DFT results

KPrS2 (R-3m); HSE06 hybrid DFT; net spin moment 0.50 μB per atom
ScSbSe (I4/mmm); DFT-LDA (remark: doubtful: the k-mesh, or the interpolation on it, may be too coarse); DOS within ~0.2 eV of E<sub>F</sub> 0.090 states/eV per atom
Ba<sub>2</sub>Mn<sub>2</sub>Sb<sub>2</sub>O (P6<sub>3</sub>/mmc, #194); r²SCAN+rVV10 shifted to the HSE06 gap; n(0) 3.04; high-frequency dielectric constant ε<sub>∞</sub> 9.25; refractive index at 589 nm 3.87; optical birefringence (λ → ∞) 0.374; birefringence value (Δn) at λ = 589 nm 1.334; direct absorption onset at α = 1 μm⁻¹ 1.64 eV
B19 TiAu (Pmma), (100) surface, 4.6 Å film; HSE12s (remark: doubtful: the cells may be in different spin or electronic states, so their differences needn't come from the stated change); DOS within ~0.2 eV of E<sub>F</sub> 0.554 states/eV per atom; degree of spin polarisation around E<sub>F</sub> 28.52 %; highest spin magnetic moment among all atomic sites 1.542 μ_B
EuAgAs (P6<sub>3</sub>/mmc, #194); SevenNet-0 (machine-learned potential); average volume per atom 24.2 Å³ per atom [expt.: volume 23.86 Å³/atom (diffraction)]
TiGeO4 (Cmmm), Nd on Ti's site, in the growth that favours it most; r²SCAN with HSE06 band edges; E<sub>form</sub> (E<sub>F</sub> at midgap) 4.03 eV
BaVCl6 (R-3); r2SCAN meta-GGA; highest spin magnetic moment among all atomic sites 1.026 μ_B
Sr<sub>2</sub>Pt<sub>2</sub>In<sub>3</sub>Sn (Cm, #8), tin-119 Mössbauer spectra; r2SCAN meta-GGA; chemical isomer shift of tin relative to SnO<sub>2</sub> or CaSnO<sub>3</sub> 1.90 mm/s; Mössbauer quadrupole splitting of tin -0.96 mm/s; electric field gradient (EFG) V<sub>zz</sub> at tin nuclei 11.4 ×10²¹ V/m²; η<sub>Q</sub>(Sn) 0.28
Sr<sub>2</sub>MgNpO<sub>6</sub> (P2<sub>1</sub>/c, #14); r2SCAN meta-GGA; energy above the hull (EAH) 0.0 meV/atom; cohesive energy E<sub>c</sub> 5.90 eV/atom; theoretical density 6.50 g/cc; ΔH<sub>f</sub> (incl. SOC) -3.256 eV/atom
(20-21)-oriented Re<sub>2</sub>C surface (P6<sub>3</sub>/mmc, #194); r2SCAN meta-GGA; work function φ 5.06 eV
CdPbMg<sub>2</sub>O<sub>4</sub> (Pmm2, #25); r²SCAN+rVV10; m<sub>e</sub>* 0.48 m_0
La<sub>2</sub>NiPdGe<sub>2</sub> (P-6m2, #187); r2SCAN meta-GGA; C<sub>abs</sub>/V of a small sphere in water (400–700 nm) 23 μm²/μm³; C<sub>abs</sub>/V of a small sphere in water (700–1350 nm) 5.7 μm²/μm³
(10-1)-oriented Mg<sub>6</sub>SeS<sub>5</sub> surface (C2/m, #12), terminated by Mg<sub>6</sub>SeS<sub>5</sub> over Mg<sub>6</sub>SeS<sub>5</sub>, from the bulk band edges; HSE06 hybrid DFT; surface electron affinity χ 2.24 eV
V<sub>2</sub>Ni (P-3m1, #164); r2SCAN meta-GGA; lowest optical phonon frequency at Γ (imaginary shown as negative) 138.2 cm⁻¹
Sr(SCN)2 (C2/c), interstitial N; r²SCAN with HSE06 band edges; unpaired electron count at charge 0 1; unpaired electron count at charge -1 0.00; unpaired electron count at charge -2 1; unpaired electron count at charge -3 0.00
CeNF (P4/nmm); r2SCAN meta-GGA; hole effective mass m<sub>h</sub>* in the (001) plane 1.2 m_0; hole eff. mass (c direction) 14 m_0
In<sub>2</sub>PbBr<sub>2</sub>I<sub>2</sub> (C2/m, #12); r²SCAN+rVV10; average volume per atom 37.3 Å³ per atom
(10-10)-oriented SrCe<sub>2</sub>N<sub>3</sub> surface (P6<sub>3</sub>/mmc, #194); r2SCAN meta-GGA; work function φ 2.33 eV
Ta2WNb2 (I4mm); DFT (PBEsol); elastic modulus C<sub>33</sub> 304.7 GPa; elastic modulus C<sub>44</sub> 45.46 GPa; ħω_p (directional average) 7.848 eV; bare in-plane plasma frequency ω<sub>p</sub>,ab 8.191 eV; Drude ħω_p (c-axis component) 7.113 eV; directionally averaged resistivity–mean free path product 5.087 10⁻¹⁶ Ω m²
Cs<sub>2</sub>BiSbO<sub>4</sub> (C2, #5); MACE-MPA-0+D3(BJ) (machine-learned potential) (remark: doubtful: it relaxed to a cell whose proportions differ from the given one's by over 8%; without LO-TO splitting); highest phonon wavenumber at q = 0 (without LO–TO splitting) 569 cm⁻¹
SrRu<sub>2</sub>O<sub>6</sub> (P6<sub>3</sub>/mcm, #193); GW (G0W0 from r²SCAN); calculated band-gap energy 1.57 eV [expt.: SrRu2O6 (P-31m): band gap 0.4 eV (single crystal, 10 K, Ru L3 RIXS)]
BiPS4 (Ibca), (011) surface, ending in 2 S over BiS3, from the bulk band edges; r²SCAN+rVV10; valence band maximum below the vacuum level 6.24 eV
molybdenite (molybdenum disulfide) (P6<sub>3</sub>/mmc, #194), at 300 K; r²SCAN+rVV10; cubic anharmonic force as a percentage of the harmonic force at classical thermal displacements 12; Γ<sub>4ph</sub> as a percentage of Γ<sub>total</sub> for heat-carrying phonons 2; off-diagonal contribution to lattice thermal conductivity in percent 0.00
Ca<sub>3</sub>PbTe<sub>4</sub> (Pmmm, #47); r²SCAN+rVV10; energy above the hull (EAH) 12 meV/atom; cohesive energy E<sub>c</sub> 4.03 eV/atom; theoretical density 5.32 g/cc; ΔH<sub>f</sub> (incl. SOC) -1.524 eV/atom